Simulation summary

DFT (r2SCAN) gives La2NiAu3Ga4 in P-4m2 a reflectance at a wavelength of 450 nm of 47 %, a reflectance at a wavelength of 550 nm of 58 %, a reflectance at a wavelength of 633 nm of 56 % and a reflectance at a wavelength of 650 nm of 56 %.
As measured, TiO2 (Pbcn) has an optical gap of 3.18 eV (nanostructure, roughly, taken as an indirect gap, at an unstated temperature, by EELS and diffuse reflectance, on a nanocrystalline powder). hybrid DFT (HSE06) gives an Ag dopant on a Ti site in TiO₂-II (25% Ag doping) a theoretical largest energy gap near the Fermi level of 1.774 eV, a theoretical energy gap between occupied and unoccupied states of 0.624 eV, a total spin magnetic moment of the cell of 0.998 Bohr magnetons and a max. atomic spin moment ms of 0.317 Bohr magnetons.